r2SCAN run on tetragonal RbYNi₄As₄ (P4/nmm) finished: crystal density = 6.26 g/cc, energy above the convex hull of competing phases = 36 meV/atom, cohesive energy E_c = 4.12 eV atom⁻¹, density of states at the Fermi level = 0.48 per eV per atom
r2SCAN run on LaCu2BS4 (I-42m) finished: crystal density = 4.83 g/cc, energy above the convex hull of competing phases = 14 meV/atom, cohesive energy E_c = 4.78 eV atom⁻¹
PBE run on alpha-sodium aluminate (R3̄m) finished: crystal density = 3.49 g/cc, energy above the convex hull of competing phases = 63 meV/atom, cohesive energy E_c = 5.19 eV atom⁻¹; vs expt.: density = 3.61 g/cm³ (α-NaFeO2 type, high-pressure form, synthesised at 110 kbar and 900 C)
PBEsol run on cubic BaSrNb₂O₆ (Fm3̄m) finished: crystal density = 6.35 g/cc, density of states at the Fermi level = 0.23 per eV per atom
PBE run on orthorhombic lead aluminate (Ama2) finished: crystal density = 5.22 g/cc, cohesive energy E_c = 5.65 eV atom⁻¹; vs expt.: PbAl2O4 (P21): density = 5640 kg/m³
PBEsol run on tetragonal TiAg (P4/nmm) finished: crystal density = 7.880 g/cc, ⟨d_NN⟩ = 2.752 Å, unit-cell edge length a = 3.226 Å, c-axis lattice parameter = 6.307 Å, mean distance between the silver site and the 14 closest atoms = 2.959 Å; vs expt.: a = 2.903 Å
r²SCAN+rVV10 run on MoCl3 (R-3) finished: crystal density = 3.64 g/cc, energy above the convex hull of competing phases = -89 meV/atom, cohesive energy E_c = 3.75 eV atom⁻¹; vs expt.: MoCl3 (α, C2/m): density = 3.74 g/cm³
r²SCAN+D4 run on rhombohedral NH₄IO₃ (R3) finished: crystal density = 3.46 g/cc, energy above the convex hull of competing phases = 236 meV/atom; vs expt.: NH4IO3 (Pna21): density = 3.42 g/cm³ (298 K)
r²SCAN+D4 run on tetragonal BiCdO₂I (I4mm) finished: crystal density = 7.77 g/cc
r²SCAN+rVV10 run on Ca3(CN2)Te2 (C2/m) finished: crystal density = 3.79 g/cc, energy above the convex hull of competing phases = 33 meV/atom, cohesive energy E_c = 5.07 eV atom⁻¹
r²SCAN+rVV10 run on orthorhombic Rb₂NbO₂N (Cmce) finished: crystal density = 4.14 g/cc, energy above the convex hull of competing phases = -14 meV/atom, cohesive energy E_c = 5.11 eV atom⁻¹
r2SCAN run on cubic potassium hexafluoroniobate (Fm3̄m) finished: crystal density = 2.17 g/cc, energy above the convex hull of competing phases = 14 meV/atom, cohesive energy E_c = 4.96 eV atom⁻¹
r2SCAN run on WMoF6 (Fm-3m) finished: crystal density = 4.79 g/cc, energy above the convex hull of competing phases = 181 meV/atom, cohesive energy E_c = 4.74 eV atom⁻¹
r²SCAN+rVV10 run on rhombohedral SnI (R3̄m) finished: crystal density = 4.56 g/cc, energy above the convex hull of competing phases = 148 meV/atom, cohesive energy E_c = 2.70 eV atom⁻¹
r²SCAN+rVV10 run on CuGaGeTe4 (I-4) finished: crystal density = 5.87 g/cc, energy above the convex hull of competing phases = -6 meV/atom, cohesive energy E_c = 3.24 eV atom⁻¹
r2SCAN run on tetragonal potassium alanate (I4₁/a) finished: crystal density = 1.29 g/cc, energy above the convex hull of competing phases = -35 meV/atom, cohesive energy E_c = 2.57 eV atom⁻¹; vs expt.: KAlH4 (Pnma): density = 1.24 g/cm³
r2SCAN run on cubic trisodium phosphate (I4̄3m) finished: crystal density = 2.88 g/cc, cohesive energy E_c = 4.53 eV atom⁻¹; vs expt.: Na3PO4 (P-421c): cohesive energy = 3550.7 kJ/mol (enthalpy of atomisation at 298.15 K)
PBE run on orthorhombic TbHfF₇ (Imma) finished: crystal density = 4.04 g/cc, energy above the convex hull of competing phases = 101 meV/atom
PBE run on rhombohedral Li₂Pd₂Sn (R3̄m) finished: crystal density = 7.17 g/cc, energy above the convex hull of competing phases = 22 meV/atom, cohesive energy E_c = 3.32 eV atom⁻¹, density of states at the Fermi level = 0.33 per eV per atom
r2SCAN run on rhombohedral Ca₉Mn₇Tc₁₆O₄₈ (R3) finished: crystal density = 5.59 g/cc, cohesive energy E_c = 5.58 eV atom⁻¹
r²SCAN+rVV10 run on orthorhombic cesium tetrachloromercurate (Ama2) finished: crystal density = 4.02 g/cc, cohesive energy E_c = 2.78 eV atom⁻¹
r2SCAN run on tetragonal La₂MgP₂ (I4/mmm) finished: crystal density = 4.28 g/cc, cohesive energy E_c = 4.59 eV atom⁻¹, density of states at the Fermi level = 0.26 per eV per atom
r2SCAN run on LiBi(BO3)2 (R-3) finished: crystal density = 5.44 g/cc, energy above the convex hull of competing phases = 60 meV/atom, cohesive energy E_c = 5.29 eV atom⁻¹
PBE run on orthorhombic zirconium monoarsenide (Pnma) finished: crystal density = 7.12 g/cc, energy above the convex hull of competing phases = 232 meV/atom, cohesive energy E_c = 5.52 eV atom⁻¹, density of states at the Fermi level = 0.60 per eV per atom